DFT results

Sr2Ni4Ga3 (Cmce)
functional: DFT (r2SCAN)
atomic volume: 16.9 Å3/atom

PdNi₆Sc₁₂ (Im3̄)
functional: DFT (r2SCAN)
magnetization M: 0.20 μB/atom

Tl2Hg4AlBr4Cl5 (P1)
functional: HSEsol
magnetization M: 0.00 μB/atom

hydrophilite (calcium dichloride)
functional: DFT (r2SCAN)
atomic volume: 28.1 Å3/atom
measured: volume = 28.09 Å³/atom (diffraction)

HfZr7 (P-6m2), (30-31) surface
functional: DFT (r2SCAN)
surface energy σ: 1.81 J/m²

Ta₅Ti₅P₆ (Amm2)
functional: DFT (r2SCAN)
imaginary part of the interband dielectric function at 0.5 eV: 84
imaginary part of the interband dielectric function at 0.75 eV: 58
imaginary part of the interband dielectric function at 1 eV: 49
imaginary part of the interband dielectric function at 1.25 eV: 40
imaginary part of the interband dielectric function at 1.5 eV: 31
imaginary part of the interband dielectric function at 2 eV: 26

CuFrCl₄ (C2/c)
functional: r²SCAN+rVV10
atomic volume: 29.0 Å3/atom

Zn₂PtCa₂ (C2/c)
functional: DFT (r2SCAN)
remark: metallic, and in good metals electrons carry most of the heat
ratio of bulk to shear moduli (K/G): 2.68
P-wave velocity VP: 3.49 km s⁻¹
transverse sound velocity: 1.74 km s⁻¹
Debye sound velocity vD: 1.96 km s⁻¹
characteristic Debye temperature Θ: 209 K
minimal lattice thermal conductivity (k_min): 0.50 W m-1 K-1

ZrCo2Ni4 (I4/mmm)
functional: DFT (r2SCAN)
remark: doubtful: it includes the strain energy of another functional's geometry
formation energy from the elements: -0.20 eV atom⁻¹

cubic spinel cadmium indium oxide
functional: BLYP
lattice constant a: 9.422 Å
measured: a = 9.166 Å (diffraction)

Ni₆ZrHf (P6₃/mmc)
functional: DFT (r2SCAN)
unscreened Drude plasma frequency ħω_p: 2.46 eV
lowest unscreened intraband plasma energy over electric-field directions: 2.37 eV
lowest-energy plasmon: 10.17 eV
solar absorptivity of the opaque material: 41 %
luminous transmittance T_lum for a 10 nm thin film: 10 %
spectral width of the indefinite-permittivity range: 0.00 eV

Co3Cr(PO4)4 (Pm)
functional: r²SCAN+U
minimum phosphorus–oxygen bond distance d_min: 1.51 Å
minimum cobalt–oxygen bond distance d_min: 1.84 Å
minimum chromium–oxygen bond distance d_min: 1.93 Å

CaY2Se4 (Cmcm)
functional: r²SCAN+rVV10
n(Y 4d) per atom summed over filled states: 1.8
n(Se 4p) per atom summed over filled states: 4.9
occupied Se 4p band centre relative to the VBM: -2.00 eV

Ga₂InBAsP₃ (Cm)
functional: PET-OMat-S (machine-learned potential)
Voigt–Reuss–Hill shear modulus: 43.71 GPa
Hill Young's modulus EH: 109.6 GPa
Γ-point frequency of the computational cell's topmost phonon branch: 599.5 cm-1
excess enthalpy over a mechanical mixture of Cm InGa₂BAs₄ and Cm InGa₂BP₄: 34.62 meV per atom
ν (Hill average): 0.254
calculated Vickers hardness (empirical relation): 6.600 GPa

SnPbSc₂O₆ (R3)
functional: DFT (r2SCAN)
min. optical phonon freq. at Γ (imag. as negative): 83.07 cm-1
mean electronic dielectric constant ε∞: 4.940
polarization-averaged long-wavelength refractive index: 2.223
Δn (ne − no): -0.057

CaFe2(PO4)2(OH) (Pbam)
functional: r²SCAN+U
n(Fe 3d) per atom summed over filled states: 5.9
occupied Fe 3d band centre relative to the VBM: -5.53 eV
n(H 1s) per atom summed over filled states: 0.3
occupied H 1s band centre relative to the VBM: -7.99 eV
n(P 3p) per atom summed over filled states: 1.0
occupied P 3p band centre relative to the VBM: -7.10 eV

AlNa₃P₂ (Ibam)
functional: DFT (r2SCAN)
temperature coefficient of the conduction band edge at 300 K (fixed lattice): -0.18 meV/K
CBM ZPR (fixed lattice): -63 meV
electron–phonon renormalisation of the conduction band minimum at 300 K with fixed lattice parameters: -99 meV

PaS₂Cl (Cmcm)
functional: r²SCAN+rVV10
EFG Vzz (S): -1.44 ×10²¹ V/m²
S quadrupolar asymmetry parameter ηQ: 0.85
unsigned quadrupole coupling constant (QCC) of S: 2.42 MHz
S NQR frequency ν_NQR (highest line): 1.35 MHz
EFG Vzz (Cl): -9.39 ×10²¹ V/m²
Cl quadrupolar asymmetry parameter ηQ: 0.00

PdIr₃Ce₂Si₄ (P4̄m2)
functional: DFT (PBEsol)
atomic volume: 16.8 Å3/atom

Al₁₆Rh₃ (Ccce)
functional: DFT (r2SCAN)
remark: metallic, and in good metals electrons carry most of the heat
ratio of bulk to shear moduli (K/G): 1.87
P-wave velocity VP: 6.92 km s⁻¹
transverse sound velocity: 3.87 km s⁻¹
Debye sound velocity vD: 4.31 km s⁻¹
characteristic Debye temperature Θ: 504 K
minimal lattice thermal conductivity (k_min): 1.3 W m-1 K-1

Ba2Pd4AuIn3 (P-4m2)
functional: DFT (r2SCAN)
spectral width of the indefinite-permittivity range: 0.00 eV
average imaginary part of the interband relative permittivity (800–2500 nm): 33

AuBaSeF (Cmme), mobile holes (h⁺)
functional: r²SCAN+SOC
highest power factor normalised by the relaxation time at 300 K: 5.7 ×10¹⁰ W/(m K² s)
highest power factor normalised by the relaxation time at 600 K: 12 ×10¹⁰ W/(m K² s)
highest power factor normalised by the relaxation time at 900 K: 21 ×10¹⁰ W/(m K² s)

SnBeAg₂Se₄ (I4̄2m)
functional: hybrid DFT (HSE06)
calculated energy gap: 0.73 eV

Zr₃MgN₄ (I4/mmm)
functional: DFT (r2SCAN)
Fermi-level DOS projected onto Zr 4d orbitals (per eV per Zr atom): 0.45
Fermi-level DOS projected onto N 2p orbitals (per eV per N atom): 0.091

CoHfBC (P4/nmm)
functional: DFT (r2SCAN)
worst-axis resistivity scaling figure of merit ρ0 × λ: 23.9 ×10⁻¹⁶ Ω m²
transport spin polarization: -1 %

SrB₂C₂ (I4/mcm)
functional: DFT (r2SCAN)
energy offset between the first and second valence bands: 0.43 eV

Ru₆Ag₄O₁₉ (I23)
functional: DFT (r2SCAN)
EFG Vzz (Ag): 5.65 ×10²¹ V/m²
Ag quadrupolar asymmetry parameter ηQ: 0.00
EFG Vzz (Ru): 6.16 ×10²¹ V/m²
Ru quadrupolar asymmetry parameter ηQ: 0.41
unsigned quadrupole coupling constant (QCC) of Ru: 68.6 MHz
Ru NQR frequency ν_NQR (highest line): 20.0 MHz

TaLuCa₂N₄ (P2/c), (101̄) slab
functional: DFT (r2SCAN)
surface ionisation energy: 3.39 eV

K₂SbF₅ (potassium pentafluoroantimonate) (Cmcm), (130) slab, top layer 2 F, then KSb, from the bulk band edges
functional: hybrid DFT (HSE06)
surface electron affinity (EA): 0.82 eV

InSr₂SbS₅ (Cmc2₁)
functional: r²SCAN+rVV10
n(In 5s) per atom summed over filled states: 1.0
occupied In 5s band centre relative to the VBM: -6.96 eV
n(In 5p) per atom summed over filled states: 1.6
n(Sb 5s) per atom summed over filled states: 1.9
occupied Sb 5s band centre relative to the VBM: -8.00 eV
n(Sb 5p) per atom summed over filled states: 2.3

AuLa (Cmcm), (010) slab, top layer La, then Au
functional: DFT (r2SCAN)
work function φ: 2.72 eV

Y5AuSe4 (I4/m)
functional: DFT (r2SCAN)
remark: metallic, and in good metals electrons carry most of the heat
ratio of bulk to shear moduli (K/G): 1.74
P-wave velocity VP: 4.53 km s⁻¹
transverse sound velocity: 2.58 km s⁻¹
Debye sound velocity vD: 2.87 km s⁻¹
characteristic Debye temperature Θ: 294 K
minimal lattice thermal conductivity (k_min): 0.64 W m-1 K-1